First-principles data

## NaAg₂AcF₈ (I422, #97)
r²SCAN results
electrons per atom (filled shells, F 2p): 5.6
band centre from the valence band top (filled shells, F 2p): -2.89 eV

## BiB₂O₄(OH) (P3₁, #144)
HSE06 results
calculated least direct gap: 5.37 eV
calculated band gap with spin-orbit coupling: 4.30 eV
calculated least direct gap with spin-orbit coupling: 4.45 eV
experiment: band gap 4.28 eV (powder, 295 K, UV-Vis diffuse reflectance)

## Na₃Y₂MoO₆ (C2/m, #12)
r2SCAN+U results
energy above hull: 22 meV/atom
density: 4.64 g/cm³

## ScAsS3 (Pnma), self-trapped electron
r2SCAN+rVV10 results
remark: no self-trapped carrier was found
trapping energy: 0.00 eV

## Pb₂CdSnTe₄ (R3m, #160)
HSE06 results
volume: 32 Å³ per atom

## HfPo (P6₃/mmc, #194)
RPA@r2SCAN results
formation energy: -0.3 eV per atom

## CaPt₂Al₉ (I4₁/amd, #141)
r²SCAN results
volume: 17 Å³ per atom

## TaGaC (P4/nmm, #129)
r²SCAN results
magnetic moment: 0.0 μB per atom

## Ta₂Os₅GeB₂ (P4/mbm, #127)
PBEsol results
formation energy: -0.4 eV per atom

## Zr₃RhS (Cmcm, #63)
r²SCAN results
bulk modulus: 138 GPa

## BaCu₂Sb₃ (I4/mmm, #139)
r2SCAN+rVV10 results
interband ε2 (0.5 eV): 27
interband ε2 (0.75 eV): 19
interband ε2 (1 eV): 19
interband ε2 (1.25 eV): 17
interband ε2 (1.5 eV): 17
interband ε2 (2 eV): 15

## Ti₂MoNi (P4/mmm, #123)
r²SCAN results
remark: metallic, and in good metals electrons carry most of the heat
electronic thermal conductivity by Wiedemann Franz at 300 K: 25 W/(m K)
bulk over shear modulus: 2.46
longitudinal sound speed: 6.17 km/s
transverse sound speed: 3.17 km/s
mean sound speed: 3.55 km/s
Debye temperature: 433 K
minimum lattice thermal conductivity: 1.2 W/(m K)